We ran r2SCAN+rVV10 with HSE06 band edges on the V(In) defect in AlInCu2Te4 (I-42m, No. 121) (in the growth that favours it most) (remark: further charges may be stable) and found that its defect formation energy ΔH_D,q (q = 0, E_F = E_V) is 2.25 eV, its defect formation energy ΔH_D,q (q = -1, E_F = E_V) is 2.31 eV, its defect formation energy ΔH_D,q (q = -2, E_F = E_V) is 2.68 eV and its defect formation energy ΔH_D,q (q = -3, E_F = E_V) is 3.38 eV.
When C18H17NO (P-1, No. 2) is calculated with r2SCAN+rVV10, the m_e* (DOS) is 4.4 m0, the effective density of states in the conduction band at 300 K is 2.3e+20 cm⁻³, the E_CB2 − E_CB1 is 0.14 eV, the hole effective mass is 9.9 m0, the hole density-of-states effective mass is 9.0 m0 and the valence-band effective DOS at 300 K is 6.8e+20 cm⁻³.
When Al2PtNiLa (P4/nmm, No. 129) is calculated with r²SCAN, the Pt 5d orbital occupancy per atom is 9.0, the centroid of the occupied Pt 5d PDOS (E_F = 0) is -3.82 eV, the Al 3p orbital occupancy per atom is 2.2 and the centroid of the occupied Al 3p PDOS (E_F = 0) is -3.08 eV.
When Al2Ga3Ag6 (R-3m, No. 166) is calculated with r²SCAN, the optical reflectivity R at 450 nm is 79 %, the optical reflectivity R at 550 nm is 80 %, the optical reflectivity R at 633 nm is 78 % and the optical reflectivity R at 650 nm is 78 %.
We ran optB88-vdW on Rh4NiFeS8 (F-43m, No. 216) and found that its V/N is 16.6 Å³ per atom.
We ran r²SCAN on ScZr5Al6 (Immm) and found that its scandium 3d density of states at the Fermi energy per eV per scandium atom is 0.88, its zirconium 4d density of states at the Fermi energy per eV per zirconium atom is 1.07 and its aluminum 3p density of states at the Fermi energy per eV per aluminum atom is 0.25.
When Sn2PtRuNb2 (I-42d, No. 122) is calculated with r²SCAN, the constant-volume specific heat (Cv, 298 K) is 0.196 kJ/(kg K).
When an I4/mmm zirconium trialuminide (001) contact to Ibam Na3AgO2(001) is calculated with r2SCAN+rVV10 with HSE06 band edges (remark: this method failed a lab check: a barrier's change between two metals on one substrate), the Schottky barrier height for electrons is 0.19 eV and the Schottky barrier height for holes is 2.10 eV.
We ran r²SCAN on Cu5Si2S7 (Cc, No. 9) and found that its average Bader charge of Cu is 0.58 e, its average Bader charge of Si is 2.59 e and its average Bader charge of S is -1.15 e.
When H vacancy in C20H44Li2N4 (P-1) (site 2i at 0.46 0.12 0.08) is calculated with r2SCAN+rVV10 with HSE06 band edges (remark: further charges may be stable), the 0–0 transition energy for hole capture starting from charge state -1 is 2.51 eV, the E_rel (h⁺ capture at q = -1) is 0.79 eV, the avg. phonon energy (h⁺ capture at q = -1) is 110 meV, the Huang–Rhys factor (lower bound) for hole capture in the -1 charge state is 7.2, the classical hole capture barrier (q = -1) is 0.95 eV and the E_em (radiative h⁺ capture, initial charge -1) is 1.73 eV.
We ran r²SCAN on Zn2Pt3Ta (P4/mmm, No. 123) and found that its optical reflectivity R at 450 nm is 54 %, its optical reflectivity R at 550 nm is 60 %, its optical reflectivity R at 633 nm is 63 % and its optical reflectivity R at 650 nm is 62 %.
When PaNiKS4 (P-1, No. 2) is calculated with r2SCAN shifted to the HSE06 gap, the calculated blueshift of the absorption onset from the bandgap is 0.05 eV, the photon energy hν at the 10 per micron onset of direct absorption is 2.39 eV, the α at 589 nm (direct transitions only) is 0.00 per μm and the theoretical maximum power conversion efficiency of a 0.5 μm thick solar cell from direct absorption is 18.3 %.
We ran r2SCAN+rVV10 on Rb3SnCl6 (P21/c) and found that its V/N is 32.7 Å³ per atom.
When SrNiRuGe2 (I-4m2) (-1.5% biaxial strain in the (001) plane) is calculated with MACE-MPA-0 (machine-learned potential), the lowest zone-center optical phonon frequency (negative if imaginary) is 109.0 cm^-1.
We ran r2SCAN+rVV10 on C16H12CdN2O8 (P2/c, No. 13) and found that its average Bader charge of N is -1.33 e, its average Bader charge of H is 0.15 e, its average Bader charge of Cd is 1.37 e, its average Bader charge of C is 0.60 e and its average Bader charge of O is -1.26 e.
We ran r2SCAN+rVV10 on In5MgTe8 (C2, No. 5) and found that its Mg-site V_zz is 0.13 ×10²¹ V/m², its η_Q(Mg) is 0.54, its size of the Mg NMR quadrupolar coupling C_Q is 0.611 MHz and its max. NQR freq. (Mg) is 0.174 MHz.
In experiments on GeS (orthorhombic (GeS-type, Pnma)), the surface ionisation energy is 5.7 eV (photoemission). We ran r2SCAN+rVV10 on a (101)-oriented surface of orthorhombic GeS (half a plane of Ge termination above Ge and S, from the bulk band edges) and found that its surface ionization energy is 5.13 eV.
We ran PET-OMat-S (machine-learned potential) on Co4Fe2Si3Ge (Pmm2, No. 25) (+2% uniaxial strain along [001]) and found that its E_strain is 3.278 meV atom⁻¹ and its longitudinal stress in uniaxial tension (+) or compression (−) is 4.120 GPa.
We ran r2SCAN with spin–orbit coupling on p-type carriers in La2SiO7C (P-1, No. 2) and found that its highest power factor normalised by the relaxation time at 300 K is 7.4 ×10¹⁰ W/(m K² s), its highest power factor normalised by the relaxation time at 600 K is 12 ×10¹⁰ W/(m K² s) and its highest power factor normalised by the relaxation time at 900 K is 13 ×10¹⁰ W/(m K² s).
We ran r2SCAN with spin–orbit coupling on conduction-band electrons in RbH5P2O8 (C2/c, No. 15) and found that its highest power factor normalised by the relaxation time at 300 K is 3.0 ×10¹⁰ W/(m K² s), its highest power factor normalised by the relaxation time at 600 K is 8.4 ×10¹⁰ W/(m K² s) and its highest power factor normalised by the relaxation time at 900 K is 15 ×10¹⁰ W/(m K² s).
When FeTi6Te2 (P-62m, No. 189) is calculated with r²SCAN, the magnetisation μ_0M is 0.022 T and the degree of spin polarisation at the Fermi energy is -9 %.
We ran r²SCAN on TiWN2 (R3m) and found that its density is 10.96 g cm⁻³, its E_coh per atom is 6.60 eV/atom and its total density of states (TDOS) at E_F is 0.43 per eV per atom.
We ran HSE on VCrOI2 (P42/mmc, No. 131) and found that its calculated lowest direct bandgap is 2.12 eV.
When Cu4TiSc (P4/mmm, No. 123) is calculated with r²SCAN (remark: metallic, and in good metals electrons carry most of the heat), the B/G ratio is 2.54, the longitudinal speed of sound is 5.40 km s⁻¹, the transverse wave speed c_T is 2.74 km s⁻¹, the average sound velocity is 3.07 km s⁻¹, the Debye temperature T_D is 380 K and the lower limit of lattice thermal conductivity is 1.0 W/m-K.